Formula; Symmetry; System; Functional; Calculated width of the largest electronic gap close to EF [eV]; Calculated energy gap between occupied and unoccupied states [eV]; measured
hexagonal GaTe; P63/mmc; Ge substituting for Te, 1 in 16; DFT-LDA; 0.362; 0.362; GaTe (P63/mmc): smallest direct gap = 1.45 eV (film, optical transmission)
ordered Si0.5Ge0.5; P2_1/m; -; GFN1-xTB (tight binding); 0.318; 0.318; Si0.5Ge0.5 (alloy, amorphous): optical gap = 1.43 eV (film, hydrogenated a-Si,Ge:H, about 50 at.% Ge, magnetron sputtered, Tauc plot)
PbLaO2Cl; P2_1/m; substitutional Zr impurity at the La site, 1 in 6; vdW-DF2; 2.999; 0.000; -